Computed values

r2SCAN run on orthorhombic ordered W0.5Mo0.5ReB [Fmm2] finished: ρ_calc = 15.79 g/cm3, crystal binding energy relative to isolated atoms = 7.12 eV/atom, electronic density of states at the Fermi level N(EF) = 0.57 per eV per atom
r2SCAN run on rhombohedral Au3Pd5Th6 [R3] finished: ρ_calc = 12.74 g/cm3, energy above the convex hull of competing phases = 5 meV atom⁻¹, crystal binding energy relative to isolated atoms = 5.53 eV/atom, electronic density of states at the Fermi level N(EF) = 0.74 per eV per atom
r2SCAN run on CsNiO2 [C2/c] finished: ρ_calc = 4.24 g/cm3, crystal binding energy relative to isolated atoms = 4.07 eV/atom
r2SCAN run on Na2CrS2 [Ibam] finished: ρ_calc = 2.53 g/cm3, energy above the convex hull of competing phases = 103 meV atom⁻¹, crystal binding energy relative to isolated atoms = 3.39 eV/atom
r2SCAN run on trigonal CeLi2N2 [P-3m1] finished: ρ_calc = 5.02 g/cm3, crystal binding energy relative to isolated atoms = 4.46 eV/atom
r²SCAN+U run on orthorhombic Cl2Fe2O3Sr [Immm] finished: ρ_calc = 3.88 g/cm3, energy above the convex hull of competing phases = 423 meV atom⁻¹
PBE run on cubic rubidium hexafluoroantimonate [Fm-3m] finished: ρ_calc = 2.47 g/cm3, crystal binding energy relative to isolated atoms = 3.85 eV/atom
r2SCAN run on orthorhombic aluminum tetraoxycarbide [Cmc2_1] finished: ρ_calc = 2.74 g/cm3, energy above the convex hull of competing phases = -2 meV atom⁻¹, crystal binding energy relative to isolated atoms = 6.22 eV/atom
r2SCAN run on trigonal Mg2N2Sr [P-3m1] finished: ρ_calc = 3.807 g/cm3, mean distance to the closest neighbouring atom = 2.276 Å, unit-cell parameter a = 3.610 Å, c = 6.348 Å, mean distance d_avg of the 6 nearest atoms from the Sr site = 2.744 Å [measured: a = 3.622, c = 6.359 Å]
r2SCAN run on ullmannite-type IrSbSe [P2_13] finished: ρ_calc = 10.80 g/cm3, energy above the convex hull of competing phases = -120 meV atom⁻¹, crystal binding energy relative to isolated atoms = 4.61 eV/atom [measured: density = 11.04 g/cm³ (pyrite type, 298 K, ordered, X-ray density)]
PBE run on orthorhombic CuRb2Se4Ta [Fddd] finished: ρ_calc = 4.64 g/cm3, energy above the convex hull of competing phases = 8 meV atom⁻¹, crystal binding energy relative to isolated atoms = 3.93 eV/atom
r²SCAN+rVV10 run on Si(PO4)(OH) [C2/c] finished: ρ_calc = 3.22 g/cm3, energy above the convex hull of competing phases = 9 meV atom⁻¹, crystal binding energy relative to isolated atoms = 5.49 eV/atom
r²SCAN+D4 run on Au3AsI [R-3m] finished: ρ_calc = 9.22 g/cm3
r2SCAN run on tetragonal Ba3O9Tc2Ti [P4/mmm] finished: ρ_calc = 6.82 g/cm3, energy above the convex hull of competing phases = -1 meV atom⁻¹, crystal binding energy relative to isolated atoms = 6.01 eV/atom
PBEsol run on tetragonal Cu2KS2 [I4/mmm] finished: ρ_calc = 4.14 g/cm3, electronic density of states at the Fermi level N(EF) = 0.57 per eV per atom
r²SCAN+rVV10 run on monoclinic C3Cl4Se2 [P2_1/m] finished: ρ_calc = 2.93 g/cm3, energy above the convex hull of competing phases = 258 meV atom⁻¹, crystal binding energy relative to isolated atoms = 3.79 eV/atom
r2SCAN run on NaIrO3 [Pm-3m] finished: ρ_calc = 7.64 g/cm3, energy above the convex hull of competing phases = 182 meV atom⁻¹, crystal binding energy relative to isolated atoms = 4.35 eV/atom, electronic density of states at the Fermi level N(EF) = 0.38 per eV per atom
r2SCAN run on Sc2ZrS4 [P4/mmm] finished: ρ_calc = 3.74 g/cm3, energy above the convex hull of competing phases = 109 meV atom⁻¹, crystal binding energy relative to isolated atoms = 5.64 eV/atom, electronic density of states at the Fermi level N(EF) = 0.27 per eV per atom
r2SCAN run on rhombohedral Li8O6Pt [R-3] finished: ρ_calc = 4.59 g/cm3, energy above the convex hull of competing phases = -9 meV atom⁻¹, crystal binding energy relative to isolated atoms = 4.15 eV/atom
PBE run on rhombohedral CuIrTe3 [R3m] finished: ρ_calc = 8.34 g/cm3, energy above the convex hull of competing phases = 68 meV atom⁻¹, crystal binding energy relative to isolated atoms = 3.75 eV/atom, electronic density of states at the Fermi level N(EF) = 0.78 per eV per atom
r²SCAN+rVV10 run on rhombohedral NaSe2V [R-3m] finished: ρ_calc = 4.67 g/cm3, energy above the convex hull of competing phases = -48 meV atom⁻¹, crystal binding energy relative to isolated atoms = 4.01 eV/atom, electronic density of states at the Fermi level N(EF) = 0.12 per eV per atom [measured: density = 4.63 g/cm³ (type II, NaCrS2 type, 300 K, X-ray density, X-ray diffraction)]
r2SCAN run on triclinic rubidium niobate finished: ρ_calc = 4.30 g/cm3, energy above the convex hull of competing phases = -59 meV atom⁻¹, crystal binding energy relative to isolated atoms = 5.87 eV/atom
r2SCAN run on rhombohedral EuIr2P [R-3m] finished: ρ_calc = 13.81 g/cm3, energy above the convex hull of competing phases = 113 meV atom⁻¹, crystal binding energy relative to isolated atoms = 5.75 eV/atom, electronic density of states at the Fermi level N(EF) = 0.83 per eV per atom
r2SCAN run on orthorhombic CrHO2Sr [Pmma] finished: ρ_calc = 5.14 g/cm3, energy above the convex hull of competing phases = 13 meV atom⁻¹, crystal binding energy relative to isolated atoms = 4.78 eV/atom